Formula; Space group; Case; Method; Remark; Result; experiment
HoAu3; Pmmn; -; RPBE; -; "unit-cell edge length a 5.083 angstrom; unit-cell parameter b 6.270 angstrom; length of lattice vector c 5.181 angstrom"; a = 4.966, b = 6.06, c = 5.086 Å (diffraction, on the paper's own axes)
CuBiO2; P-1; Zn substituting for Cu (site 2 of 2), 1 in 6; r²SCAN; -; "unit-cell edge length a 3.620 angstrom; unit-cell parameter b 5.998 angstrom; length of lattice vector c 6.764 angstrom; mean dopant–neighbour distance over the 2 closest atoms 1.773 angstrom; volume change per atom 0.511 %"; -
Th7Rh3; P63mc; -; LDA; -; "unit-cell edge length a 9.807 angstrom; length of lattice vector c 6.139 angstrom"; a = 10.031, c = 6.287 Å (D102)
Ba3Sr2Ti5O15; C2/m; -; HSE06; -; "unit-cell edge length a 16.725 angstrom; unit-cell parameter b 5.581 angstrom"; -
ordered Si0.5Ge0.4Sn0.1; Imm2; -; r²SCAN; -; "unit-cell edge length a 3.981 angstrom; unit-cell parameter b 3.986 angstrom; length of lattice vector c 28.27 angstrom; density 4.070 g/cm^3; mean nearest-neighbour (NN) spacing 2.421 angstrom"; -
MgCu2SbS4; I-42m; substitutional Li impurity at the Cu site (Li_Cu), 1/8 substitution; r²SCAN; -; "unit-cell edge length a 5.585 angstrom; length of lattice vector c 11.01 angstrom; mean dopant–neighbour distance over the 4 closest atoms 2.422 angstrom; volume change per atom 0.801 %"; -
lead fluorobromide; P4/nmm; -; optB86b-vdW; -; "unit-cell edge length a 4.187 angstrom; length of lattice vector c 7.597 angstrom"; a = 4.18, c = 7.59 Å (PbFCl type)
SrCaNi4Sn2; P-6m2; substitutional Zn impurity at the Sn site (Zn_Sn), dopant: Zn, 12.5%; r²SCAN; -; "unit-cell edge length a 4.312 angstrom; length of lattice vector c 10.13 angstrom; mean dopant–neighbour distance over the 6 closest atoms 2.435 angstrom; volume change per atom -1.101 %"; -
SrCaO4; C2; -3% biaxial strain in the (001) plane; r²SCAN; -; "unit-cell edge length a 6.811 angstrom; unit-cell parameter b 3.628 angstrom; length of lattice vector c 7.362 angstrom; density 3.931 g/cm^3; mean nearest-neighbour (NN) spacing 1.807 angstrom; distance from strontium to the closest atom in its first coordination shell 2.462 angstrom"; -
InGaPSb; I212121; Si substituting for P, 1 in 8; r²SCAN; -; "unit-cell edge length a 5.977 angstrom; unit-cell parameter b 5.988 angstrom; length of lattice vector c 12.12 angstrom; mean dopant–neighbour distance over the 4 closest atoms 2.503 angstrom; volume change per atom 0.354 %"; -
TiIr; Cmmm; +0.75% biaxial strain parallel to (001); r²SCAN; -; "unit-cell edge length a 5.982 angstrom; unit-cell parameter b 6.894 angstrom; length of lattice vector c 2.909 angstrom; density 13.29 g/cm^3; mean nearest-neighbour (NN) spacing 2.664 angstrom; distance from iridium to the closest atom in its first coordination shell 2.664 angstrom"; -
β-NbPt3; -; -; r2SCAN+rVV10; -; "unit-cell edge length a 4.881 angstrom; unit-cell parameter b 5.550 angstrom; length of lattice vector c 9.311 angstrom; lattice parameter β 100.69 °"; b = 5.537 Å (on the paper's own axes)
RuSn2; I4/mcm; -2% biaxial strain parallel to (110); r²SCAN; -; "unit-cell edge length a 6.366 angstrom; length of lattice vector c 5.652 angstrom; density 9.822 g/cm^3; mean nearest-neighbour (NN) spacing 2.763 angstrom; distance from tin to the closest atom in its first coordination shell 2.747 angstrom; longest Sn bond length in the first coordination shell 3.502 angstrom"; unstrained RuSn2 (I4/mcm): a = 6.389, c = 5.693 Å (diffraction)
Ca2MnSbO6; C2/m; substitutional As impurity at the Sb site (As_Sb), 1/4 substitution; r²SCAN; not the ground state; "unit-cell edge length a 9.596 angstrom; unit-cell parameter b 5.363 angstrom; length of lattice vector c 5.360 angstrom; mean dopant–neighbour distance over the 6 closest atoms 1.859 angstrom; volume change per atom -1.997 %"; -
LaCoNiAs2; P4/nmm; -; r²SCAN; -; "unit-cell edge length a 4.217 angstrom; length of lattice vector c 9.417 angstrom; density 8.058 g/cm^3; mean nearest-neighbour (NN) spacing 2.544 angstrom"; -
CaAg2PbSSe3; P1; -; GGA-PBEsol; -; "unit-cell edge length a 5.916 angstrom; unit-cell parameter b 6.086 angstrom; length of lattice vector c 6.406 angstrom; density 6.228 g/cm^3; mean nearest-neighbour (NN) spacing 2.584 angstrom; distance from selenium to the closest atom in its first coordination shell 2.545 angstrom"; -
ZrTiPt; P4/nmm; -; r²SCAN; -; "unit-cell edge length a 3.233 angstrom; length of lattice vector c 10.31 angstrom; density 10.29 g/cm^3; mean nearest-neighbour (NN) spacing 2.780 angstrom"; -